DFT results

r²SCAN+D3(BJ) run on carbon dioxide [P42/mnm], at 0.5 GPa (remark: doubtful: two programs disagree under rVV10) finished: cell volume per atom = 13.3 Å^3/atom; vs experimental value: CO2 (Pa-3) at ambient pressure: volume 14.82 Å³/atom (150 K, diffraction)
LDA run on chalcopyrite silver aluminum disulfide finished: cell volume per atom = 20.1 Å^3/atom; vs experimental value: volume 20.80 Å³/atom (diffraction)
r²SCAN+U run on MgAlCrO4 spinel [Imma] finished: cell volume per atom = 9.9 Å^3/atom
PBEsol run on Ag5Au2 [I4/mmm], -1% biaxial strain in the (100) plane finished: cell volume per atom = 16.6 Å^3/atom
PBEsol run on HgZn3S2Se2 [Pmm2] finished: cell volume per atom = 22.2 Å^3/atom
r2SCAN run on WMn2Ge [P4/mmm], under biaxial strain of +2.25% in the (001) plane finished: cell volume per atom = 12.9 Å^3/atom
r2SCAN run on Sr2Ga3Sn [Fmmm] finished: cell volume per atom = 27.2 Å^3/atom
r2SCAN run on SrCaAg2P2 [P-3m1] finished: cell volume per atom = 22.0 Å^3/atom